Task: estimate the r2SCAN meta-GGA result for monoclinic sodium uranium titanium nitride Na2UTiN4 (space group P2/m).
Answer: ΔE_hull 11 meV per atom, cohesive energy per atom 5.13 eV atom⁻¹, crystallographic density Dx 6.24 g/cc and ΔHf (incl. SOC) -1.232 eV atom⁻¹

Task: estimate the r2SCAN meta-GGA result for the 99Ru Mössbauer spectrum of La2Ru3IrGe4 (space group P-4m2).
Answer: average isomer shift relative to Ru metal -0.47 mm/s

Q: What does r2SCAN meta-GGA give for orthorhombic intermetallic Pd2Pt2Zn (space group Immm)?
A: The density of states at the Fermi level is 0.96 per eV per atom.

Q: What does r²SCAN+rVV10 give for a (101)-oriented orthorhombic strontium manganese antimonide Sr2MnSb2 surface (space group Pnma) (top layer 2 Sr, then 2 Mn, 2 Sr, Sb, 2 Sb, 2 Sr, 2 Sb, Sr2Sb2, SrSb2 and MnSb3)?
A: The surface energy σ is 0.72 J/m^2.

Task: estimate the r2SCAN meta-GGA result for La4PtAg3 (space group Pmm2).
Answer: La 5d partial density of states at the Fermi level per eV per La atom 1.22, La 4f partial density of states at the Fermi level per eV per La atom 0.12, Pt 5d partial density of states at the Fermi level per eV per Pt atom 0.12 and Ag 4d partial density of states at the Fermi level per eV per Ag atom 0.048

Task: estimate the r2SCAN meta-GGA result for tetragonal intermetallic WMn2Ni9 (space group P4/mmm).
Answer: largest atom-resolved magnetic moment 3.67 Bohr magnetons, saturation magnetisation μ_0M_s 0.00 T, absolute value of the spin polarization at EF 0.00 % and energy of the lowest non-ferromagnetic order relative to the ferromagnetic state -4 meV per magnetic atom

Q: What does r2SCAN meta-GGA give for hexagonal intermetallic SmAuSn (space group P63mc)?
A: The dω_max/dP is 3.7 cm-1/GPa, the Grüneisen parameter of the highest-frequency mode is 2.00, the minimum mode Grüneisen parameter for frequencies at or above 50 cm-1 is 1.4 and the elastic bulk modulus is 82 GPa.

Q: What does r2SCAN meta-GGA give for hexagonal intermetallic GdRhIn (space group P-62m)?
A: The wavelength of the reflectance dip is 690 nm and the reflectance at the dip is 48 %.

Q: What does r²SCAN+rVV10 give for C8H7Cl2NO (space group P21/c)?
A: The N 2p electron count per atom (filled states) is 3.8, the mean energy of the filled nitrogen 2p states measured from the valence band edge is -5.82 eV, the Cl 3p electron count per atom (filled states) is 5.1 and the mean energy of the filled chlorine 3p states measured from the valence band edge is -3.23 eV.

Q: What does r2SCAN meta-GGA give for monoclinic iron germanide FeGe2 (space group C2/m)?
A: The Fe 3d partial density of states at the Fermi level per eV per Fe atom is 0.43, the Ge 4s partial density of states at the Fermi level per eV per Ge atom is 0.022 and the Ge 4p partial density of states at the Fermi level per eV per Ge atom is 0.14.

Task: estimate the r2SCAN meta-GGA result for orthorhombic intermetallic Ta14NbW (space group Cmmm).
Answer: average QTAIM atomic volume of Ta 17.8 Å^3, average QTAIM atomic volume of Nb 16.5 Å^3 and average QTAIM atomic volume of W 20.8 Å^3

Q: What does r2SCAN meta-GGA give for tetragonal barium bismuth cobalt oxide Ba2BiCoO6 (space group I4/mmm)?
A: The Co–O nearest-neighbor distance is 1.84 Å, the Bi–O nearest-neighbor distance is 2.09 Å and the Ba–O nearest-neighbor distance is 2.91 Å.

Task: estimate the r2SCAN meta-GGA result for RhPd5Pt6 (space group Immm).
Answer: Curie temp. 368 K, magnetic ordering temperature in the mean-field approximation 490 K, Weiss temperature θW 453 K and energy width of the spin-wave spectrum 835 meV

Q: What does HSE06 hybrid DFT give for Li3TaS4 (space group P-43m)?
A: The formation energy per atom is -1.29 eV atom⁻¹.

Task: estimate the r2SCAN meta-GGA result for orthorhombic ruthenium zinc silicide Ru6ZnSi5 (space group Immm).
Answer: interband ε2 averaged over 800–2500 nm 7.2

Task: estimate the r2SCAN meta-GGA result for hexagonal intermetallic HfIrSn (space group P-62m).
Answer: crystallographic density Dx 14.28 g/cc, energy relative to competing phases 43 meV per atom, cohesive energy per atom 6.33 eV atom⁻¹ and total DOS at the Fermi energy 0.17 per eV per atom

Q: What does HSE06 hybrid DFT give for a Fe substitutional on Zn (Fe_Zn) in cubic cadmium zinc selenide CdZn7Se8 (space group F-43m) (at (x, y, z) = (0.0, 0.25, 0.25), Wyckoff 24g)?
A: The (+/0) donor level above the valence band is 0.28 eV and the (+/0) donor level below the conduction band is 1.94 eV.

Task: estimate the r²SCAN with HSE06 band edges result for interstitial O in NdGa3(BO3)4 (space group R32) (remark: further charges may be stable; 4f levels left out).
Answer: (0/-) acceptor level above the valence band 2.28 eV, (0/-) acceptor level below the conduction band 4.36 eV, (-/2-) double acceptor level above the valence band 3.24 eV and (-/2-) double acceptor level below the conduction band 3.41 eV

Q: What does DFT (PBEsol) give for c-Zr3N4?
A: The mean atomic volume is 10.7 Å3/atom.
In experiments on it, the volume is 10.94 Å³/atom (diffraction).

Task: estimate the r²SCAN with HSE06 band edges result for a vacancy on the N sublattice (V_N) in orthorhombic zinc tantalum nitride Zn2TaN3 (space group Cmc21) (Wyckoff 8b, (x, y, z) = (0.16, 0.17, 0.38)).
Answer: (3+/2+) triple donor level above the valence band 0.19 eV, (3+/2+) triple donor level below the conduction band 3.31 eV, (2+/+) double donor level above the valence band 0.73 eV, (2+/+) double donor level below the conduction band 2.76 eV, (+/0) donor level above the valence band 2.49 eV and (+/0) donor level below the conduction band 1.01 eV

Q: What does r2SCAN meta-GGA give for orthorhombic Tl2Ra2Ca2Cu3O10 (space group Imm2)?
A: The total magnetic moment per atom is 0.00 μB per atom.

Task: estimate the r2SCAN meta-GGA result for hexagonal intermetallic BaNi3Li2 (space group P6/mmm).
Answer: formation energy per atom 0.14 eV atom⁻¹

Task: estimate the r2SCAN meta-GGA result for zinc-blende BeS (-3% isotropic strain within the (001) plane).
Answer: lowest zone-centre optic mode frequency (negative when imaginary) 582.5 cm⁻¹

Task: estimate the HSE06 with spin–orbit coupling result for the interface of Cd0.5Zn0.5Te with Mg0.5625Zn0.4375Te, coherently strained to (001)-oriented CdSe0.1875Te0.8125.
Answer: ΔEc (Mg0.5625Zn0.4375Te relative to Cd0.5Zn0.5Te) 0.513 eV, ΔEv (Cd0.5Zn0.5Te relative to Mg0.5625Zn0.4375Te) 0.375 eV, calculated band gap Eg of Cd0.5Zn0.5Te 1.418 eV and calculated band gap Eg of Mg0.5625Zn0.4375Te 2.306 eV

Q: What does r²SCAN with spin–orbit coupling give for trigonal tungsten molybdenum selenide WMoSe4 (space group P-3m1) (remark: The undoped crystal's own electrons and holes change the coefficient by 10 μV/K or more up to 10¹⁸ per cm³ at 900 K, and the second set's often at heavier doping and lower temperature too. Those values hang on the gap, and on giving electrons and holes the same relaxation time. r2SCAN usually makes a gap too narrow. HSE06 gives these bands a gap of 1.31 eV)?
A: The undoped Seebeck coefficient at 600 K is -77 μV K⁻¹.

Task: estimate the r2SCAN meta-GGA result for Sr3UO6 (space group P21/c).
Answer: ΔE_hull 6 meV per atom, cohesive energy per atom 6.14 eV atom⁻¹, crystallographic density Dx 6.13 g/cc and ΔHf (incl. SOC) -3.375 eV atom⁻¹
Experimentally, Sr3UO6 (P21) has a formation enthalpy of -760.2 kcal/mol, or -3.297 eV/atom (298 K, solution calorimetry).

Q: What does HSE06 hybrid DFT give for cubic intermetallic Ni2Al (space group Fd-3m)?
A: The lowest zone-centre optic mode frequency (negative when imaginary) is -40.42 cm⁻¹.

Task: estimate the r2SCAN meta-GGA result for cubic zirconium nickel nitride Zr4Ni2N (space group Fd-3m).
Answer: calculated bandgap 0.00 eV

Q: What does r²SCAN+U+rVV10 give for V6O5F19 (space group P1)?
A: The V 3d electron count per atom (filled states) is 2.7, the mean energy of the filled vanadium 3d states measured from the valence band edge is -4.54 eV, the O 2p electron count per atom (filled states) is 4.5, the mean energy of the filled oxygen 2p states measured from the valence band edge is -3.24 eV, the F 2p electron count per atom (filled states) is 5.4 and the mean energy of the filled fluorine 2p states measured from the valence band edge is -3.71 eV.

Q: What does r2SCAN meta-GGA give for hexagonal calcium phosphide CaP (space group P-6m2)?
A: The electric field gradient (EFG) Vzz at phosphorus nuclei is 13.0 ×10²¹ V/m² and the quadrupole asymmetry parameter for phosphorus is 0.00.

Task: estimate the r2SCAN meta-GGA result for FeCo2 (space group Cmmm).
Answer: imaginary part of the interband dielectric function at 3 eV 18 and imaginary part of the interband dielectric function at 5 eV 4.6

Task: estimate the HSE06+D3 result for a neutral vacancy on the Se sublattice (V_Se) in triclinic tantalum tungsten rhenium selenide TaWReSe6 (space group P1) (Se-rich regime).
Answer: E_form 3.36 eV